Simulation summary

* K3Cu4F12 (P4/mmm, #123): r2SCAN density 4.04 g/cm³, cohesive energy 3.74 eV/atom, states at Fermi level 0.15 per eV per atom
* 2H-MoSSe, ε_biax = +2% in the (0001) plane: PET-MAD-S 1.6+D3(BJ) (machine-learned potential) volume 19.7 Å³/atom
* CoPSe (P2_13, #198): r2SCAN density 6.44 g/cm³, energy above competing phases 37 meV/atom, cohesive energy 3.99 eV/atom; vs measured: CoPSe (pyrite type, high-pressure modification, Pa-3): density 6.29 g/cm³ (298 K, X-ray density)
* H2Cd2O2BrCl (P3m1, #156), m/n superlattice, m = 1, n = 1: PBE hole mass (harmonic mean over directions) 0.874 m_e
* Li3SrNi3N3 (Pmm2, #25): r2SCAN+rVV10 highest plasma frequency of any direction 8.50 eV, difference between the highest and the lowest plasma frequency 7.60 eV
* Pt5ZnP (P4/mmm, #123): r2SCAN volume 15.0 Å³/atom
* tetragonal SnF2: an independent-particle absorption spectrum (r2SCAN+rVV10, shifted to HSE06's gap) birefringence at 589 nm 0.031, refractive index at 589 nm 1.90, computed height of the onset of absorption above the band gap 0.70 eV
* CaLaSn (P6_3/mmc, #194), NM calculation: r2SCAN volume 31.5 Å³/atom
* RbTlF2 (R-3m, #166): r2SCAN density 6.19 g/cm³, energy above competing phases 28 meV/atom, cohesive energy 3.48 eV/atom
* RuIrAgCu (P3m1, #156): PET-MAD-S 1.6 (machine-learned potential) shear modulus (Hill average) 86.88 GPa, Young's modulus (Hill average) 225.2 GPa, elastic constant C11 377.2 GPa, elastic constant C12 137.1 GPa, elastic constant C13 87.90 GPa, elastic constant C33 297.8 GPa
* Bi2Ge7Te10 (R3m, #160): HSE06 computed least direct gap 0.36 eV
* LiGaMo2O8 (P-1), -3.6% biaxial strain in the (010) plane, other dimensions held: r2SCAN static dielectric constant 9.7
* tetragonal YC2 (I4/mmm, #139), (100)-oriented surface, thickness t = 7.2 Å: r2SCAN work function 3.12 eV
* NbRu2Be (Fm-3m, #225): PBE net magnetic moment 0.00 μB/atom
* NiCrBr4 (Pc): r2SCAN+U+rVV10 volume 24.9 Å³/atom
* YFeN2 (Pnma): r2SCAN density 5.89 g/cm³, energy above competing phases 26 meV/atom, cohesive energy 5.64 eV/atom
* Li2RuIn (F-43m, #216): r2SCAN density 6.20 g/cm³, energy above competing phases 233 meV/atom, cohesive energy 3.00 eV/atom, states at Fermi level 0.47 per eV per atom
* Li2ScP2 (P-3m1, #164): the learned potential PET-MAD, at its own relaxed structure and not DFT's volume in a learned potential, at its own relaxed structure 17.19 Å³ per atom, formation energy in a learned potential, at its own relaxed structures -0.970 eV per atom, energy above rivals in a learned potential, at its own relaxed structures 157 meV per atom
* LaCu2 (P6/mmm), at 7.5 GPa: PBEsol change in volume -8.325 %
* TaPd (P4/nmm): r2SCAN formation energy -0.37 eV/atom
* KBaNbO4 (Cmc2_1, #36): DD-r2SCANH with spin-orbit coupling computed band gap 4.41 eV
* CSi3 (R3m): LDA (remark: doubtful) density of states within about 0.4 eV of the Fermi level 0.205 states/eV per atom
* NbP2 (C2/m): PET-OMAD rise of pressure for each kelvin at fixed volume and 300 K by a learned potential 2.17 MPa/K
* LiSb2 (Pa-3, #205): PET-OMAD-S (machine-learned potential) elastic constant C11 -13.77 GPa, elastic constant C12 68.25 GPa, elastic constant C44 -26.21 GPa
* Sr2MnNbO6 (I4/m, #87): r2SCAN+U density 5.57 g/cm³, energy above competing phases -27 meV/atom
* La2Au7Sb3 (C2/m, #12), NM calculation: r2SCAN shear modulus 22 GPa, Young's modulus 61 GPa
* NiMo (Pm-3m, #221): PBE volume 13.4 Å³/atom
* LiTiP2S6 (C2, #5): r2SCAN+rVV10 density 2.54 g/cm³, energy above competing phases 16 meV/atom, cohesive energy 4.06 eV/atom
* Na2Ta3Se6 (P-62m, #189): PBE formation energy -0.94 eV/atom
* Pt6Tl4P (P-6m2, #187): r2SCAN density 14.89 g/cm³, cohesive energy 4.38 eV/atom, states at Fermi level 0.221 per eV per atom
* aluminum-doped GeO2 with a dopant concentration of 10^15 cm⁻³, annealed at 1300 °C after growth at 1300 °C, an anion share of 1 and a hydrogen partial pressure of 10^0 bar: VASP (PBEsol) (remark: hydrogen from H2 or its compound with the anion, whichever gives it the lower chemical potential) acceptor level 0.112 eV
* YTaON2 (Ama2, #40): r2SCAN computed least direct gap 1.86 eV; vs measured: YTaON2 (alloy, Pnma): band gap 2.1 eV (diffuse reflectance)